rock-salt ScS (space group Fm3̄m)
functional: phonons alone in r²SCAN, at 300 K
electronic mean free path ℓ at room temperature from r²SCAN, with any spin–orbit coupling correction included: 2.8 nm
phonon contribution to the electrical resistivity at room temperature: 31.75 μΩ·cm
measured: resistivity 20 μΩ cm (300 K)

Nb₃GaC (space group Cmcm)
functional: DFT (r2SCAN)
electron-phonon resistivity at 300 K: 49.0 μΩ·cm

C9H12N4O2S (space group C2/m)
functional: r²SCAN+rVV10 shifted to the HSE06 gap
direct absorption onset at α = 1 μm⁻¹: 4.15 eV
theoretical onset energy in excess of the band gap Eg: 0.42 eV
direct absorption onset at α = 10 μm⁻¹: 4.31 eV
direct absorption coefficient at 589 nm: 0.00 per μm
ideal solar cell efficiency η (thickness L = 0.5 μm, direct absorption): 0.0 %

Sr₃Sn₂O₇ (space group Cmcm)
functional: PBEsol0
theoretical widest gap in the density of states around EF: 5.086 eV
theoretical energy gap between occupied and unoccupied states: 5.086 eV

ScCuAu (space group I4mm)
functional: DFT (r2SCAN)
remark: metallic, and in good metals electrons carry most of the heat
ratio of bulk modulus to shear modulus: 2.53
speed of sound (longitudinal): 4.30 km s⁻¹
shear wave velocity: 2.18 km s⁻¹
average speed of sound: 2.45 km s⁻¹
Debye temperature θD: 286 K
minimum phonon thermal conductivity: 0.74 W/m·K

Ba₉Zr₈TeO₂₇ (space group Cm)
functional: the study of doping limits (r²SCAN, against HSE06's band edges)
depth of the n-type pinning level below the bottom of the conduction band: 1.49 eV

LiFe₃C (space group Pm3̄m)
functional: DFT (PBEsol)
lattice parameter a: 3.733 angstrom
ρ: 5.951 g/cm3
mean distance to the closest neighbouring atom: 2.021 angstrom

Sn4Sb2TeSe (space group Fmm2)
functional: r²SCAN+rVV10
volume: 28.9 A^3/atom

Cs₄CrS₄ (space group P4₂/nmc)
functional: hybrid DFT (HSE06)
theoretical direct gap Eg^dir: 2.58 eV

Nb₃Ru (space group Pm3̄n)
functional: TASK
589 nm reflectivity: 64.59 %
589 nm refractive index: 4.272
extinction coefficient κ (λ = 589 nm): 4.524
193 nm refractive index: 1.393
extinction coefficient κ (λ = 193 nm): 2.869

Pt in place of Ti at the interface of C54-TiSi2(111) on Si(001), 1.12×10¹⁴ per cm²
functional: hybrid DFT (HSE06)
remark: another sort of site lies lower; an idealized interface; the same calculation in r2SCAN failed its lab check
substitutional impurity energy in the first atomic plane of silicon, referenced to the principal interfacial site: -0.14 eV
relative energy of a dopant substituting for Ti in the 2nd atomic layer of C54 TiSi₂ (main interface site = 0): 0.00 eV
E_bulk − E_interface for a substitutional dopant on the Ti site of C54-TiSi₂, with E_interface taken at the main interface site: 1.64 eV

TbN (space group Fm3̄m)
functional: DFT (r2SCAN)
remark: 4f levels left out
theoretical direct gap Eg^dir: 0.63 eV

In₇GaSe₄S₄ (space group P3m1)
functional: r²SCAN+D3(BJ)
hole effective mass mh* harmonically averaged over directions: 0.332 m₀

La(CN₂)Cl (space group P2₁/m)
functional: DFT (r2SCAN)
average self-force constant of La: 138 N/m
average self-force constant of C: 873 N/m
average self-force constant of N: 490 N/m
average self-force constant of Cl: 65 N/m

Cs₂Ca₂US₆ (space group C2/m)
functional: r²SCAN+rVV10
EFG tensor eigenvalue Vzz for Cs: -12.9 ×10²¹ V/m²
EFG asymmetry (Cs): 0.22
size of the Cs NMR quadrupolar coupling CQ: 1.07 MHz
highest zero-field quadrupole resonance frequency of the Cs nuclei: 0.228 MHz
EFG tensor eigenvalue Vzz for Ca: 1.06 ×10²¹ V/m²
EFG asymmetry (Ca): 0.11

IrTa(PO4)3 (space group P1)
functional: DFT (r2SCAN)
oxygen 2p occupation number per atom: 5.0
occupied O 2p band center relative to the valence band maximum: -4.65 eV